Calculated properties

Calculations on BeZnGe2N4 (space group Aem2, no. 39) with PET-OMAD-S (machine-learned potential) yield a bulk modulus B of 179 GPa.
With SevenNet-0 (machine-learned potential), we obtain for Zr4AsSe2S3 (space group C2/m, no. 12) a bulk modulus B of 60 GPa.
Calculations on Mg4In (space group I4/m, no. 87) with r²SCAN yield a bulk modulus B of 43 GPa.
With PET-MAD-S 1.6 (machine-learned potential), we obtain for Zn7S2Te5 (space group R3m) a bulk modulus B of 53 GPa.
With r²SCAN, we obtain for Ti4IrZn3 (space group P4/mmm, no. 123) a bulk modulus B of 145 GPa.
With r²SCAN, we obtain for Y5Co2Zn (space group I4/mcm, no. 140) a bulk modulus B of 52 GPa.
Calculations on Nb3Cu2AuZn6 (space group Cmmm, no. 65) with GGA-PBEsol yield a bulk modulus B of 150 GPa.
Calculations on In4Bi3Sb (space group P-43m, no. 215) with r²SCAN+rVV10 yield a bulk modulus B of 40 GPa.
With r²SCAN+U, we obtain for AgW(PO4)2 (space group C2/m, no. 12) a bulk modulus B of 40 GPa.
With PBEsol+D3, we obtain for Sr2CaSbBr2Cl (space group P4/mmm) a bulk modulus B of 32 GPa.
With r²SCAN, we obtain for ZnHfNbC (space group P2/m, no. 10) (on the lattice of MgHfNbC) a bulk modulus B of 79 GPa.
In the lab, In2Se3 (beta' (monoclinic, layered), C2/m) shows a bulk modulus of 41.7 GPa (powder, synchrotron XRD in diamond anvil cell). With r²SCAN+rVV10, we obtain for 2H alpha-In2Se3 (space group P63mc, no. 186) a bulk modulus B of 35 GPa.